{"compound": "O2Sn", "space_group": "#227", "lab value": "O2Sn (P42/mnm): longitudinal speed of sound 7.05 km/s; O2Sn (rutile, P42/mnm): transverse speed of sound 3.75 km/s (polycrystal), Debye temperature 563 K", "method": "DFT (PBEsol)", "longitudinal speed of sound in a polycrystal [km/s]": 5.374, "transverse speed of sound in a polycrystal [km/s]": 3.122, "elastic Debye temperature [K]": 418.8}